Simulation summary

1. Ga (gallium) (Cmce): optB88-vdW (remark: without LO-TO splitting) ω_max(Γ) 214 cm^-1; vs measured: highest zone-centre phonon 246 cm⁻¹ (Raman scattering)
2. Ga3ZnSm (I-4m2): DFT (r2SCAN) ρ 7.51 g cm⁻³, total DOS at the Fermi energy 0.247 per eV per atom
3. ordered Mg0.5Zn0.5S0.5Se0.5 (Pmm2), ε_biax = +1.6% in the (010) plane: PW91 direction-averaged hole mass mh (harmonic mean) 0.401 m₀, strain energy Es 3.496 meV/atom, avg. in-plane stress (+ = tension) 1.461 GPa
4. IrRhMn (P4/mmm): DFT (r2SCAN) formation energy from the elements -0.30 eV per atom
5. Be2BP2 (P2/m): DFT (r2SCAN) net magnetic moment μ 0.00 Bohr magnetons per atom
6. cubic boron arsenide (F-43m), ε_biax = +1.2% in the (001) plane: PBEsol on HSE06 bands + SOC 300 K electron mobility averaged over x, y and z 2018 cm²/Vs, electron mobility (strain-plane average, 300 K) 2806 cm²/Vs, cross-plane electron mobility (normal to the strained plane, 300 K) 442.9 cm²/Vs, hole mobility at room temperature averaged over x, y and z 5829 cm²/Vs, mean in-plane hole mobility at room temperature (plane of strain) 6042 cm²/Vs, hole mobility μh normal to the plane of strain at room temperature 5401 cm²/Vs
7. ordered Sn0.2Si0.8C (P3m1): HSE06@PBE theoretical smallest valence-to-conduction band gap at the same k-point 3.518 eV
8. KTl2 (Fd-3m), compare: structure: RPBE V_RPBE 40.37 Å³ per atom, RPBE enthalpy of formation ΔHf at 0 K -0.067 eV per atom
9. ZrCl (P-3m1): optB86b-vdW net magnetic moment μ 0.00 Bohr magnetons per atom
10. In3Os (P4_2/mnm): DFT-PBE net magnetic moment μ 0.00 Bohr magnetons per atom
11. zinc-blende cadmium selenide, ε_biax = +1.6% in the (111) plane: rSCAN direction-averaged hole mass mh (harmonic mean) 0.243 m₀; vs measured: unstrained CdSe (P63mc): hole mass 0.6 m_e
12. pyrite-type ZnSe2 (Pa-3), (110) surface, 6.6 Å film: DFT-PBEsol surface electron affinity (EA) 4.30 eV
13. Ir3Cu (Pm-3m): PET-OMAD-S (machine-learned potential) bulk modulus B 297 GPa
14. AuCuS (Cmme): hybrid DFT (HSE06) theoretical min. direct gap 2.58 eV
15. CaLiCl3 (R3c): hybrid DFT (HSE06) theoretical Eg 7.27 eV
16. RhV3H (Ama2): r2SCAN+rVV10 maximum zone-center phonon frequency without the nonanalytic correction 1731 cm^-1, lowest optic-mode frequency ω_opt,min 122 cm^-1, H vibrational wavenumber (in phase with its own images) 1389 cm^-1
17. OsMnF6 (R-3): r2SCAN+U volume per atom 13.5 Å³ per atom
18. Al5Pt4Si3 (P-43m), wavelength: 532, thickness: 10: DFT-PBEsol CIELAB b* 19, C* 35, integrated solar absorptance A_sol of an optically flat surface 30 %, visible light transmittance of a film 10 nm thick 67 %, width of the energy window where the principal components of Re ε differ in sign 0.00 eV, difference in %R between polarizations (λ = 532 nm) 0 points
19. ordered GaP0.8As0.2 (R3m): BLYP direction-averaged hole mass mh (harmonic mean) 0.201 m₀
20. Mo2ScB6 (R-3m): DFT (r2SCAN) volume per atom 9.3 Å³ per atom
21. Sr3AsN (Cmcm): hybrid DFT (HSE06) theoretical min. direct gap 0.56 eV
22. Au2Mg2Ba (I4/mmm): DFT-PBE volume per atom 25.8 Å³ per atom
23. SmCd3 (P63/mmc): DFT (r2SCAN) volume per atom 24.4 Å³ per atom
24. tetragonal rutile tin dioxide, under 12 GPa pressure: DFT-PBE direction-averaged hole mass mh (harmonic mean) 1.357 m₀
25. ordered Hf0.5Zr0.5O2 (Pc): an optimally tuned hybrid with spin-orbit coupling theoretical Eg 6.17 eV
26. VRe4N3 (P-6m2): DFT (r2SCAN) ρ 16.26 g cm⁻³, energy relative to the most stable decomposition products 10 meV/atom, E_coh 6.55 eV per atom, total DOS at the Fermi energy 0.29 per eV per atom
27. Nb2CN (P-6m2): DFT-PBEsol net magnetic moment μ 0.00 Bohr magnetons per atom
28. Mn2TmGe (Cmcm): DFT (r2SCAN) ρ 8.03 g cm⁻³, energy relative to the most stable decomposition products 21 meV/atom, total DOS at the Fermi energy 0.54 per eV per atom
29. ThCu2Se3 (Cmc2_1): r2SCAN+rVV10 net magnetic moment μ 0.00 Bohr magnetons per atom
30. Au5Pt17Sr3 (C2/m): DFT (r2SCAN) formation energy from the elements -0.39 eV per atom
31. MnO2 (C2/m): r2SCAN+U volume per atom 10.1 Å³ per atom; vs measured: MnO2 (P42/mnm): volume 9.26 Å³/atom (diffraction)
32. Pb3CdO4, two-dimensional (2D) nanosheet, +2.4% in-plane biaxial strain: DFT (LDA) strain energy Es 7.106 meV/atom, mean normal membrane stress (tension positive) 2.405 N/m